Computed values

r2SCAN meta-GGA run on zirconium molybdate (P-3m1, trigonal) finished: theoretical least direct gap = 3.70 eV
HSE06 hybrid DFT run on PbLi2SiSe4 (Cm, monoclinic) finished: theoretical least direct gap = 2.54 eV, theoretical band gap with spin-orbit coupling = 1.69 eV, theoretical least direct gap with spin-orbit coupling = 1.76 eV
r2SCAN+rVV10 run on zinc indium tin phosphide (ZnIn2SnP4) (Pmn2_1, orthorhombic) finished: theoretical least direct gap = 1.15 eV
HSE06 hybrid DFT run on V2Hf4CrCa2Si3O24 (C2, monoclinic) finished: theoretical least direct gap = 2.94 eV
HSE06 hybrid DFT run on Lu(ClO4)3·3H2O (P-1) finished: theoretical least direct gap = 7.92 eV, theoretical band gap with spin-orbit coupling = 7.89 eV
HSE06 hybrid DFT run on ordered Sn0.5Ge0.5O2 (I4_1/a, tetragonal) finished: theoretical least direct gap = 3.13 eV
HSE06 hybrid DFT run on HgAg2GeS4 (I-4, tetragonal) finished: theoretical least direct gap = 1.57 eV
HSE06 hybrid DFT run on nickel manganese neptunium sulfide (NiMnNp2S5) (Cmc2_1, orthorhombic) finished: theoretical least direct gap = 1.23 eV
HSE06 hybrid DFT run on Tl3BrF2 (P21/m) finished: theoretical least direct gap = 3.69 eV, theoretical band gap with spin-orbit coupling = 3.41 eV, theoretical least direct gap with spin-orbit coupling = 3.41 eV
r2SCAN+rVV10 run on rubidium thallium copper bromide (RbTlCu2Br4) (I222, orthorhombic) finished: theoretical least direct gap = 2.88 eV, theoretical band gap with spin-orbit coupling = 2.23 eV
HSE06 hybrid DFT run on N2H8PtI6 (Fm-3m, cubic) finished: theoretical least direct gap = 0.94 eV, theoretical band gap with spin-orbit coupling = 0.82 eV, theoretical least direct gap with spin-orbit coupling = 0.99 eV [lab value: band gap 1.36 eV (cubic vacancy-ordered double perovskite, UV-vis absorption)]
r2SCAN+rVV10 run on YNa3Sb2Te6 (C2/m, monoclinic) finished: theoretical least direct gap = 1.75 eV, theoretical band gap with spin-orbit coupling = 1.39 eV
r2SCAN meta-GGA run on LiSr2(CN2)Br3 (Fd-3m) finished: theoretical least direct gap = 4.69 eV
GW (G0W0@r2SCAN) run on PbLi2GeS4 (I-42m, tetragonal) finished: theoretical least direct gap = 3.59 eV, quasiparticle weight at valence top = 0.76, quasiparticle weight at conduction bottom = 0.79, theoretical band gap with spin-orbit coupling = 2.68 eV, theoretical least direct gap with spin-orbit coupling = 2.75 eV [lab value: band gap 2.41 eV (tetragonal)]
r2SCAN0 run on thallium arsenic selenide (R3m, rhombohedral) finished: theoretical least direct gap = 2.14 eV [lab value: band gap 1.3 eV]
HSE06 hybrid DFT run on Al2Se3 (Cc) finished: theoretical least direct gap = 2.92 eV [lab value: band gap 3.1 eV]
HSE06 hybrid DFT run on sodium indium sulfide (Na5InS4) (P2_1/m, monoclinic) finished: theoretical least direct gap = 3.07 eV
HSE06 hybrid DFT run on MoO9HS2 (P2_1/c, monoclinic) finished: theoretical least direct gap = 3.47 eV
HSE06 hybrid DFT run on cesium iridium tungsten oxide (CsIrWO6) (Imma, orthorhombic) finished: theoretical least direct gap = 1.32 eV
HSE06 hybrid DFT run on silver vanadium phosphorus oxide (C2/m, monoclinic) finished: theoretical least direct gap = 3.29 eV
HSE06 hybrid DFT run on Fr2KSb (P63/mmc) finished: theoretical least direct gap = 0.67 eV
HSE06 hybrid DFT run on Cd3AsCl3 (Pnma) finished: theoretical least direct gap = 2.55 eV, theoretical band gap with spin-orbit coupling = 2.46 eV
r2SCAN+U run on nickel cobalt oxide (NiCoO3) (P-1, triclinic) finished: theoretical least direct gap = 1.13 eV
HSE06 hybrid DFT run on lithium plutonium titanium sulfide (Li3Pu2TiS6) (C2/m, monoclinic) finished: theoretical least direct gap = 1.66 eV
HSE06 hybrid DFT run on Al2SeS2 (I4_1md, tetragonal) finished: theoretical least direct gap = 3.93 eV
HSE06 hybrid DFT run on barium strontium plutonium oxide (Ba3SrPu2O9) (C2/m, monoclinic) finished: theoretical least direct gap = 2.64 eV
r2SCAN+rVV10 run on sodium strontium cerium chloride (Na2SrCeCl8) (P2/m, monoclinic) finished: theoretical least direct gap = 0.77 eV
HSE06 hybrid DFT run on rubidium hafnium telluride (Rb2HfTe3) (P2_1/c, monoclinic) finished: theoretical least direct gap = 0.80 eV, theoretical band gap with spin-orbit coupling = 0.67 eV
HSE06 hybrid DFT run on NaTl2USe4 (P2/m) finished: theoretical least direct gap = 1.33 eV
r2SCAN meta-GGA run on ZnSr2GeS5 (P2_1/c, monoclinic) finished: theoretical least direct gap = 2.36 eV
HSE06 hybrid DFT run on lithium yttrium actinium sulfide (Li3Y2AcS6) (C2/m, monoclinic) finished: theoretical least direct gap = 3.54 eV, theoretical band gap with spin-orbit coupling = 3.06 eV, theoretical least direct gap with spin-orbit coupling = 3.54 eV
HSE06 hybrid DFT run on RhAsTe (P2_13, cubic) finished: theoretical least direct gap = 1.38 eV, theoretical band gap with spin-orbit coupling = 0.97 eV, theoretical least direct gap with spin-orbit coupling = 1.34 eV